Calculations on InBP<sub>2</sub> [P-4m2] with DFT (PBEsol) yield a frequency of the lowest Γ-point optical mode (negative values denote imaginary frequencies) of 114.7 cm-1, an average linear thermal expansion coefficient at 300 K of 3.997 ppm/K, a thermodynamic Grüneisen parameter γ<sub>th</sub> at 300 K of 0.626, an isobaric heat capacity C<sub>p</sub> at T = 300 K of 80.80 J/(mol K) and a S(298.15 K) of 89.84 J/(mol K).
With PET-OMAD-S (machine-learned potential), we obtain for A15 V3Pt [Pm-3n] a frequency of the lowest Γ-point optical mode (negative values denote imaginary frequencies) of 111.3 cm-1, an average linear thermal expansion coefficient at 300 K of 7.525 ppm/K, a thermodynamic Grüneisen parameter γ<sub>th</sub> at 300 K of 1.748, an isobaric heat capacity C<sub>p</sub> at T = 300 K of 93.36 J/(mol K) and a S(298.15 K) of 115.52 J/(mol K).
Experimentally, BaF2 (Fm-3m) has a Grüneisen parameter of 1.8 (298 K), a heat capacity of 71.21 J/(mol K) (fluorite, 298 K) and a standard entropy of 96.4 J/(mol K) (298 K). With PET-OMAD-S (machine-learned potential), we obtain for cubic BaF<sub>2</sub> [Fm-3m] a frequency of the lowest Γ-point optical mode (negative values denote imaginary frequencies) of 174.5 cm-1, an average linear thermal expansion coefficient at 300 K of 20.82 ppm/K, a thermodynamic Grüneisen parameter γ<sub>th</sub> at 300 K of 1.919, an isobaric heat capacity C<sub>p</sub> at T = 300 K of 72.60 J/(mol K) and a S(298.15 K) of 98.97 J/(mol K).
Calculations on ZrCoAs [F-43m] with PET-OMAD-S (machine-learned potential) yield a frequency of the lowest Γ-point optical mode (negative values denote imaginary frequencies) of 211.9 cm-1, an average linear thermal expansion coefficient at 300 K of 6.673 ppm/K, a thermodynamic Grüneisen parameter γ<sub>th</sub> at 300 K of 1.271, an isobaric heat capacity C<sub>p</sub> at T = 300 K of 69.69 J/(mol K) and a S(298.15 K) of 85.23 J/(mol K).
In experiments on PtSb2 (Pa-3), the heat capacity is 68.6 J/(mol K) (298.15 K). With PET-OMAD-S (machine-learned potential), we obtain for pyrite-type PtSb2 [Pa-3] a frequency of the lowest Γ-point optical mode (negative values denote imaginary frequencies) of 70.26 cm-1, an average linear thermal expansion coefficient at 300 K of 7.933 ppm/K, a thermodynamic Grüneisen parameter γ<sub>th</sub> at 300 K of 1.435, an isobaric heat capacity C<sub>p</sub> at T = 300 K of 72.75 J/(mol K) and a S(298.15 K) of 113.73 J/(mol K).
With DFT (PBEsol), we obtain for half-Heusler TiPtGe a frequency of the lowest Γ-point optical mode (negative values denote imaginary frequencies) of 198.2 cm-1, an average linear thermal expansion coefficient at 300 K of 6.968 ppm/K, a thermodynamic Grüneisen parameter γ<sub>th</sub> at 300 K of 1.586, an isobaric heat capacity C<sub>p</sub> at T = 300 K of 69.93 J/(mol K) and a S(298.15 K) of 91.05 J/(mol K).
Calculations on B2NP [P3m1] with PET-OMAD-S (machine-learned potential) yield a frequency of the lowest Γ-point optical mode (negative values denote imaginary frequencies) of 269.8 cm-1, an average linear thermal expansion coefficient at 300 K of 4.369 ppm/K, a CTE perpendicular to c at 300 K of 5.309 ppm/K, a linear thermal expansion coefficient parallel to the c axis at 300 K of 2.490 ppm/K, a thermodynamic Grüneisen parameter γ<sub>th</sub> at 300 K of 1.073 and an isobaric heat capacity C<sub>p</sub> at T = 300 K of 53.88 J/(mol K).
As measured, MoAlB (Cmcm) has a linear thermal expansion coefficient of 9.5 10⁻⁶/K (polycrystal, 298 to 1573 K, push-rod dilatometry) and a standard entropy of 53.31 J/(mol K) (layered orthorhombic MoAlB, ceramic, 298 K, relaxation calorimetry). Calculations on MoAlB MAB phase [Cmcm] with DFT (PBEsol) yield a frequency of the lowest Γ-point optical mode (negative values denote imaginary frequencies) of 177.8 cm-1, an average linear thermal expansion coefficient at 300 K of 6.725 ppm/K, a thermodynamic Grüneisen parameter γ<sub>th</sub> at 300 K of 1.598, an isobaric heat capacity C<sub>p</sub> at T = 300 K of 58.20 J/(mol K) and a S(298.15 K) of 51.63 J/(mol K).
In the lab, Ru (P63/mmc) at ambient pressure shows a linear thermal expansion coefficient of 6.4 10⁻⁶/K (298 K). In the lab, Ru (hcp, P63/mmc) at ambient pressure shows a linear thermal expansion coefficient of 6.7 10⁻⁶/K (in the basal plane, 300 K) and a heat capacity of 24.06 J/(mol K) (298 K). In the lab, Ru (hexagonal, P63/mmc) at ambient pressure shows a linear thermal expansion coefficient of 8.8 10⁻⁶/K (along c, 323 K). With PET-OMAD-S (machine-learned potential), we obtain for hexagonal close-packed Ru (pressurized to 4.5 GPa) a frequency of the lowest Γ-point optical mode (negative values denote imaginary frequencies) of 211.4 cm-1, an average linear thermal expansion coefficient at 300 K of 5.536 ppm/K, a CTE perpendicular to c at 300 K of 3.958 ppm/K, a linear thermal expansion coefficient parallel to the c axis at 300 K of 8.691 ppm/K, a thermodynamic Grüneisen parameter γ<sub>th</sub> at 300 K of 1.976 and an isobaric heat capacity C<sub>p</sub> at T = 300 K of 23.07 J/(mol K).
Experimentally, NbB2 (P6/mmm) at ambient pressure has a linear thermal expansion coefficient of 8 10⁻⁶/K (300 to 1300 K), a linear thermal expansion coefficient of 5.51 10⁻⁶/K (polycrystal, in the basal plane, 298 to 1023 K, high-temperature X-ray diffraction) and a linear thermal expansion coefficient of 9.21 10⁻⁶/K (polycrystal, along c, 298 to 1023 K, high-temperature X-ray diffraction). Experimentally, NbB2 (hexagonal, P6/mmm) at ambient pressure has a heat capacity of 48 J/(mol K). Calculations on AlB2-type NbB2 [P6/mmm] (at 8 GPa) with DFT (PBEsol) yield a frequency of the lowest Γ-point optical mode (negative values denote imaginary frequencies) of 455.1 cm-1, an average linear thermal expansion coefficient at 300 K of 4.873 ppm/K, a CTE perpendicular to c at 300 K of 2.614 ppm/K, a linear thermal expansion coefficient parallel to the c axis at 300 K of 9.391 ppm/K, a thermodynamic Grüneisen parameter γ<sub>th</sub> at 300 K of 1.635 and an isobaric heat capacity C<sub>p</sub> at T = 300 K of 48.15 J/(mol K).
In experiments on ZrO2 (P21/c), the linear thermal expansion coefficient is 7.56 10⁻⁶/K (monoclinic), the heat capacity is 56.1 J/(mol K) (baddeleyite, 298 K) and the standard entropy is 12.03 cal/(mol K) (α, 298 K). With PET-OMAD-S (machine-learned potential), we obtain for monoclinic ZrO<sub>2</sub> [P2<sub>1</sub>/c] a frequency of the lowest Γ-point optical mode (negative values denote imaginary frequencies) of 96.46 cm-1, an average linear thermal expansion coefficient at 300 K of 5.253 ppm/K, a thermodynamic Grüneisen parameter γ<sub>th</sub> at 300 K of 0.766, an isobaric heat capacity C<sub>p</sub> at T = 300 K of 57.27 J/(mol K) and a S(298.15 K) of 51.30 J/(mol K).
With DFT (PBEsol), we obtain for InGaN2 [P-4m2] a frequency of the lowest Γ-point optical mode (negative values denote imaginary frequencies) of 146.0 cm-1, an average linear thermal expansion coefficient at 300 K of 4.051 ppm/K, a thermodynamic Grüneisen parameter γ<sub>th</sub> at 300 K of 0.817, an isobaric heat capacity C<sub>p</sub> at T = 300 K of 75.48 J/(mol K) and a S(298.15 K) of 79.20 J/(mol K).
With DFT (PBEsol), we obtain for alpha-NbPd<sub>3</sub> a frequency of the lowest Γ-point optical mode (negative values denote imaginary frequencies) of 154.9 cm-1, an average linear thermal expansion coefficient at 300 K of 8.894 ppm/K, a CTE perpendicular to c at 300 K of 7.476 ppm/K, a linear thermal expansion coefficient parallel to the c axis at 300 K of 11.73 ppm/K, a thermodynamic Grüneisen parameter γ<sub>th</sub> at 300 K of 2.286 and an isobaric heat capacity C<sub>p</sub> at T = 300 K of 98.12 J/(mol K).
Calculations on Heusler TiCu<sub>2</sub>Al with DFT (PBEsol) yield a frequency of the lowest Γ-point optical mode (negative values denote imaginary frequencies) of 146.0 cm-1, an average linear thermal expansion coefficient at 300 K of 11.47 ppm/K, a thermodynamic Grüneisen parameter γ<sub>th</sub> at 300 K of 1.751, an isobaric heat capacity C<sub>p</sub> at T = 300 K of 94.56 J/(mol K) and a S(298.15 K) of 121.32 J/(mol K).
Calculations on BaSb<sub>2</sub>O<sub>6</sub> [P-31m] with DFT (PBEsol) yield a frequency of the lowest Γ-point optical mode (negative values denote imaginary frequencies) of 90.91 cm-1, an average linear thermal expansion coefficient at 300 K of 5.013 ppm/K, a thermodynamic Grüneisen parameter γ<sub>th</sub> at 300 K of 0.648, an isobaric heat capacity C<sub>p</sub> at T = 300 K of 170.64 J/(mol K) and a S(298.15 K) of 191.52 J/(mol K).
Calculations on NaTlO2 [R-3m] with PET-OMAD-S (machine-learned potential) yield a frequency of the lowest Γ-point optical mode (negative values denote imaginary frequencies) of 129.5 cm-1, an average linear thermal expansion coefficient at 300 K of 20.50 ppm/K, a CTE perpendicular to c at 300 K of 14.37 ppm/K, a linear thermal expansion coefficient parallel to the c axis at 300 K of 32.75 ppm/K, a thermodynamic Grüneisen parameter γ<sub>th</sub> at 300 K of 1.708 and an isobaric heat capacity C<sub>p</sub> at T = 300 K of 91.20 J/(mol K).
Calculations on half-Heusler MgPtSb with DFT (PBEsol) yield a frequency of the lowest Γ-point optical mode (negative values denote imaginary frequencies) of 137.3 cm-1, an average linear thermal expansion coefficient at 300 K of 11.53 ppm/K, a thermodynamic Grüneisen parameter γ<sub>th</sub> at 300 K of 1.821, an isobaric heat capacity C<sub>p</sub> at T = 300 K of 73.11 J/(mol K) and a S(298.15 K) of 109.11 J/(mol K).
With PET-OMAD-S (machine-learned potential), we obtain for Heusler MgNi<sub>2</sub>In a frequency of the lowest Γ-point optical mode (negative values denote imaginary frequencies) of 132.8 cm-1, an average linear thermal expansion coefficient at 300 K of 15.79 ppm/K, a thermodynamic Grüneisen parameter γ<sub>th</sub> at 300 K of 1.984, an isobaric heat capacity C<sub>p</sub> at T = 300 K of 96.00 J/(mol K) and a S(298.15 K) of 131.68 J/(mol K).
Calculations on intermetallic LaGa<sub>2</sub> [P6/mmm] with DFT (PBEsol) yield a frequency of the lowest Γ-point optical mode (negative values denote imaginary frequencies) of 61.69 cm-1, an average linear thermal expansion coefficient at 300 K of 11.88 ppm/K, a CTE perpendicular to c at 300 K of 12.71 ppm/K, a linear thermal expansion coefficient parallel to the c axis at 300 K of 10.24 ppm/K, a thermodynamic Grüneisen parameter γ<sub>th</sub> at 300 K of 1.466 and an isobaric heat capacity C<sub>p</sub> at T = 300 K of 74.43 J/(mol K).
Calculations on BaPd<sub>2</sub>P<sub>2</sub> (barium palladium phosphide) [I4/mmm] with DFT (PBEsol) yield a frequency of the lowest Γ-point optical mode (negative values denote imaginary frequencies) of 57.94 cm-1, an average linear thermal expansion coefficient at 300 K of 19.10 ppm/K, a thermodynamic Grüneisen parameter γ<sub>th</sub> at 300 K of 2.874, an isobaric heat capacity C<sub>p</sub> at T = 300 K of 125.60 J/(mol K) and a S(298.15 K) of 190.85 J/(mol K).
When Lu (P63/mmc) is measured, the linear thermal expansion coefficient is 9.9 10⁻⁶/K (hexagonal), the linear thermal expansion coefficient is 4.8 10⁻⁶/K (in the basal plane, 295 K, CRC Handbook rare-earth table), the linear thermal expansion coefficient is 20 10⁻⁶/K (along c, 293 K), the Grüneisen parameter is 1.15 (hcp) and the heat capacity is 27.1 J/(mol K) (hcp, 293 K). Calculations on Lu [P63/mmc] with DFT (PBEsol) yield a frequency of the lowest Γ-point optical mode (negative values denote imaginary frequencies) of 71.96 cm-1, an average linear thermal expansion coefficient at 300 K of 8.613 ppm/K, a CTE perpendicular to c at 300 K of 5.696 ppm/K, a linear thermal expansion coefficient parallel to the c axis at 300 K of 14.45 ppm/K, a thermodynamic Grüneisen parameter γ<sub>th</sub> at 300 K of 0.849 and an isobaric heat capacity C<sub>p</sub> at T = 300 K of 25.85 J/(mol K).
When LiCd (Fd-3m) is measured, the linear thermal expansion coefficient is 38 10⁻⁶/K (293 K). With DFT (PBEsol), we obtain for NaTl-type LiCd [Fd-3m] a frequency of the lowest Γ-point optical mode (negative values denote imaginary frequencies) of 119.6 cm-1, an average linear thermal expansion coefficient at 300 K of 25.90 ppm/K, a thermodynamic Grüneisen parameter γ<sub>th</sub> at 300 K of 1.504, an isobaric heat capacity C<sub>p</sub> at T = 300 K of 48.14 J/(mol K) and a S(298.15 K) of 70.24 J/(mol K).
With DFT (PBEsol), we obtain for B19 MoIr a frequency of the lowest Γ-point optical mode (negative values denote imaginary frequencies) of 110.7 cm-1, an average linear thermal expansion coefficient at 300 K of 5.842 ppm/K, a thermodynamic Grüneisen parameter γ<sub>th</sub> at 300 K of 2.188, an isobaric heat capacity C<sub>p</sub> at T = 300 K of 48.50 J/(mol K) and a S(298.15 K) of 63.56 J/(mol K).
Calculations on TiVC<sub>2</sub> (titanium vanadium carbide) [P4/mmm] with DFT (PBEsol) yield a frequency of the lowest Γ-point optical mode (negative values denote imaginary frequencies) of 290.6 cm-1, an average linear thermal expansion coefficient at 300 K of 6.504 ppm/K, a CTE perpendicular to c at 300 K of 6.839 ppm/K, a linear thermal expansion coefficient parallel to the c axis at 300 K of 5.835 ppm/K, a thermodynamic Grüneisen parameter γ<sub>th</sub> at 300 K of 1.851 and an isobaric heat capacity C<sub>p</sub> at T = 300 K of 70.32 J/(mol K).
Calculations on LiYTe2 [R-3m] with PET-OMAD-S (machine-learned potential) yield a frequency of the lowest Γ-point optical mode (negative values denote imaginary frequencies) of 93.43 cm-1, an average linear thermal expansion coefficient at 300 K of 20.97 ppm/K, a CTE perpendicular to c at 300 K of 20.30 ppm/K, a linear thermal expansion coefficient parallel to the c axis at 300 K of 22.30 ppm/K, a thermodynamic Grüneisen parameter γ<sub>th</sub> at 300 K of 1.291 and an isobaric heat capacity C<sub>p</sub> at T = 300 K of 98.72 J/(mol K).
Calculations on CdZnS<sub>2</sub> (cadmium zinc sulfide) [R3m] with PET-OMAD-S (machine-learned potential) yield a frequency of the lowest Γ-point optical mode (negative values denote imaginary frequencies) of 53.36 cm-1, an average linear thermal expansion coefficient at 300 K of 5.637 ppm/K, a thermodynamic Grüneisen parameter γ<sub>th</sub> at 300 K of 0.641, an isobaric heat capacity C<sub>p</sub> at T = 300 K of 91.84 J/(mol K) and a S(298.15 K) of 131.12 J/(mol K).
When CaF2 (Fm-3m) is measured, the linear thermal expansion coefficient is 18.7 10⁻⁶/K, the Grüneisen parameter is 1.7 (fluorite), the heat capacity is 66.9 J/(mol K) (fluorite, 298 K) and the standard entropy is 68.9 J/(mol K) (fluorite, 298.15 K). Calculations on fluorite CaF<sub>2</sub> with DFT-LDA yield a frequency of the lowest Γ-point optical mode (negative values denote imaginary frequencies) of 278.9 cm-1, an average linear thermal expansion coefficient at 300 K of 15.85 ppm/K, a thermodynamic Grüneisen parameter γ<sub>th</sub> at 300 K of 1.707, an isobaric heat capacity C<sub>p</sub> at T = 300 K of 66.15 J/(mol K) and a S(298.15 K) of 64.92 J/(mol K).
Calculations on Hf2Ge [I4/mcm] with DFT (PBEsol) yield a frequency of the lowest Γ-point optical mode (negative values denote imaginary frequencies) of 94.69 cm-1, an average linear thermal expansion coefficient at 300 K of 7.587 ppm/K, a CTE perpendicular to c at 300 K of 6.692 ppm/K, a linear thermal expansion coefficient parallel to the c axis at 300 K of 9.378 ppm/K, a thermodynamic Grüneisen parameter γ<sub>th</sub> at 300 K of 1.540 and an isobaric heat capacity C<sub>p</sub> at T = 300 K of 73.02 J/(mol K).
Experimentally, RuO2 (P42/mnm) has a linear thermal expansion coefficient of 3.6 10⁻⁶/K (polycrystal, 293 K) and a heat capacity of 56.5 J/(mol K) (298 K). With PET-OMAD-S (machine-learned potential), we obtain for rutile-type RuO<sub>2</sub> a frequency of the lowest Γ-point optical mode (negative values denote imaginary frequencies) of 156.4 cm-1, an average linear thermal expansion coefficient at 300 K of 2.914 ppm/K, a thermodynamic Grüneisen parameter γ<sub>th</sub> at 300 K of 0.777, an isobaric heat capacity C<sub>p</sub> at T = 300 K of 53.97 J/(mol K) and a S(298.15 K) of 47.07 J/(mol K).
Calculations on L12 Pd<sub>3</sub>Pb with DFT (PBEsol) yield a frequency of the lowest Γ-point optical mode (negative values denote imaginary frequencies) of 96.48 cm-1, an average linear thermal expansion coefficient at 300 K of 13.02 ppm/K, a thermodynamic Grüneisen parameter γ<sub>th</sub> at 300 K of 2.540, an isobaric heat capacity C<sub>p</sub> at T = 300 K of 100.36 J/(mol K) and a S(298.15 K) of 163.28 J/(mol K).
With DFT (PBEsol), we obtain for perovskite KMgH<sub>3</sub> a frequency of the lowest Γ-point optical mode (negative values denote imaginary frequencies) of 189.2 cm-1, an average linear thermal expansion coefficient at 300 K of 18.77 ppm/K, a thermodynamic Grüneisen parameter γ<sub>th</sub> at 300 K of 1.094, an isobaric heat capacity C<sub>p</sub> at T = 300 K of 73.70 J/(mol K) and a S(298.15 K) of 72.25 J/(mol K).
With DFT (PBEsol), we obtain for B11 TiAg a frequency of the lowest Γ-point optical mode (negative values denote imaginary frequencies) of 97.55 cm-1, an average linear thermal expansion coefficient at 300 K of 11.30 ppm/K, a thermodynamic Grüneisen parameter γ<sub>th</sub> at 300 K of 1.742, an isobaric heat capacity C<sub>p</sub> at T = 300 K of 48.44 J/(mol K) and a S(298.15 K) of 67.82 J/(mol K).